{"formula": "Cl6 Cu1 Sn1 Tl2", "sg": "No. 225", "xc": "r2SCAN+rVV10", "volume [Å³/atom]": 25.6}
{"formula": "BaCo0.25Mg0.75F4", "sg": "No. 36", "case": "random-alloy phase", "xc": "r2SCAN+U", "volume [Å³/atom]": 14.6}
{"formula": "LuBiO3", "sg": "C2/c", "xc": "r²SCAN", "volume [Å³/atom]": 15.5}
{"formula": "Cu2 Ga2 La1", "sg": "No. 129", "xc": "r²SCAN", "volume [Å³/atom]": 18.3}
{"formula": "UAl3", "sg": "Pm-3m", "case": "+2.25% uniaxial strain along [001]", "xc": "DFT-LDA", "remark": "not the ground state", "volume [Å³/atom]": 18.6, "measured": "unstrained UAl3 (Pm-3m): volume 19.23 Å³/atom (diffraction)"}
{"formula": "Sb7 Se17 Ti4", "sg": "No. 143", "xc": "r2SCAN+D4", "volume [Å³/atom]": 26.4}
{"formula": "P1 Si1", "sg": "No. 194", "xc": "r²SCAN", "volume [Å³/atom]": 21.5, "measured": "P1 Si1 (Cmc21): volume 20.64 Å³/atom (293 K, diffraction)"}
{"formula": "B2 CoGa", "sg": "No. 221", "case": "uniaxially strained by +2.4% along [001]", "xc": "r2SCAN-L", "volume [Å³/atom]": 11.6, "measured": "unstrained CoGa (Pm-3m): volume 11.92 Å³/atom (diffraction)"}